Simulation summary

Task: estimate the r²SCAN+U result for SrMnWO6 [P21/m, No. 11].
Answer: formation energy from the elements -2.37 eV atom⁻¹

Task: estimate the HSE result for a neutral Y-on-Ru antisite (site 2 of 2) in Y5Ru2Au [Fmmm] (32-atom cell, from the pure elements) (remark: doubtful: it includes the strain energy of another functional's geometry).
Answer: defect formation enthalpy ΔHf 2.93 eV

Task: estimate the r²SCAN result for cobalt incorporated on the aluminum sublattice in MoSi2-type Au2Al (1 of 9 replaced).
Answer: substitution energy E_sub 1.20 eV

Task: estimate the HSE result for iridium incorporated on the tungsten sublattice in 2H-tungsten diselenide [P63/mmc, No. 194].
Answer: 300 K emission peak width (FWHM) for capture of a CBM electron by the +1 charge state 0.16 eV

Task: estimate the HSE result for Ba3Sr2Pd [Immm, No. 71].
Answer: mean density of states in a window of roughly ±0.2 eV centred on EF 0.839 states/eV per atom

Task: estimate the r²SCAN result for ScHf3Pt4 [Pm, No. 6] (remark: metallic, and in good metals electrons carry most of the heat).
Answer: Pugh's ductility index (B/G) 3.94, compressional wave velocity 3.89 km s⁻¹, shear wave velocity 1.69 km s⁻¹, average elastic wave velocity vm 1.91 km s⁻¹, θD 215 K and glass limit of κ_lat 0.58 W/m·K

Q: What does r²SCAN+rVV10 give for FeRh (110) on top of BAs (110) (remark: this method failed a lab check: work of separation)?
A: The separation work is 2.52 J/m^2.

Q: What does r²SCAN give for CuAl2O4 (copper aluminate) [I41/amd, No. 141]?
A: The hole eff. mass (ab plane) is 1.3 m₀ and the mh* (∥ c) is 3.8 m₀.

Q: What does r²SCAN give for YCr5Fe7 [Imm2, No. 44]?
A: The magnetic moment per atom is 1.02 μB/atom.

Q: What does r²SCAN give for VRh8 [I4/mmm, No. 139] (9 GPa)?
A: The mean density of states in a window of roughly ±0.2 eV centred on EF is 0.973 states/eV per atom.

Task: estimate the r²SCAN+rVV10 result for C10H8N6O7 [P-1, No. 2].
Answer: effective mass mn* for electrons 5° away from the a axis 2.5 m₀, electron effective mass me* (19° off the b-axis) 14 m₀ and electron m* at 19° relative to the a–b plane normal 19 m₀

Task: estimate the r²SCAN result for Ca3Cu3(PO4)4 [P21/c, No. 14].
Answer: K0 76 GPa

Q: What does r²SCAN give for Y8PtSe4S3 [R-3m, No. 166]?
A: The elastic modulus c11 is 139 GPa, the elastic modulus c12 is 43.7 GPa, the elastic modulus c13 is 56.5 GPa, the elastic modulus c33 is 127 GPa, the elastic modulus c44 is 62.2 GPa and the elastic modulus c14 is -22.0 GPa.

Q: What does r²SCAN+U give for SrCoAs2O7 [P21/c]?
A: The valence-band separation Ev1 − Ev2 within the VBM spin channel is 0.00 eV.

Task: estimate the r²SCAN result for Ca4NiGa3 [Pmm2, No. 25].
Answer: average partial charge on calcium by Bader partitioning 1.32 e, average partial charge on nickel by Bader partitioning -1.35 e and average partial charge on gallium by Bader partitioning -1.31 e

Q: What does r²SCAN+U give for CaMn2O6 [C2/m, No. 12]?
A: The conduction-band effective mass along b is 4.7 m₀, the me* (6° from a*) is 5.0 m₀ and the effective electron mass at 6° to the c direction is 23 m₀.

Q: What does r²SCAN give for YMg2Pd9 [P4/mmm, No. 123]?
A: The Y 4d projected DOS at the Fermi level (states/eV per Y atom) is 0.58 and the Pd 4d projected DOS at the Fermi level (states/eV per Pd atom) is 0.90.

Task: estimate the HSE result for CmBrCl2 [Pm, No. 6].
Answer: calculated direct band gap 5.05 eV and calculated SOC-corrected band gap 4.72 eV

Q: What does HSE give for CaCd2Zn2Te5 [R3m, No. 160] (uniaxial strain ∥ [0001]: -0.75%)?
A: The volume per atom is 34.2 Å³ per atom.

Q: What does r²SCAN with HSE06 band edges give for nitrogen incorporated on the oxygen sublattice in LiCuO [I4/mmm, No. 139] (in the growth limit that most favours this defect)?
A: The defect formation enthalpy with the Fermi energy at midgap is 3.10 eV.

Task: estimate the r²SCAN result for SrW4Re2N9 [Amm2].
Answer: magnetic moment per atom 0.00 μB/atom

Task: estimate the r²SCAN+U result for InNpCl5 [C2/c, No. 15].
Answer: energy separation between the spin-up and spin-down valence band maxima 0.11 eV and opposite-spin conduction band edge above the CBM 0.84 eV

Q: What does r²SCAN give for BaGa2H2 [P-3m1, No. 164]?
A: The volume per atom is 17.5 Å³ per atom.
When BaGa2H2 (P-3m1) is measured, the volume is 17.40 Å³/atom (diffraction).

Q: What does r²SCAN+rVV10 give for AuSn4Te2Se [P2/m]?
A: The volume per atom is 27.3 Å³ per atom.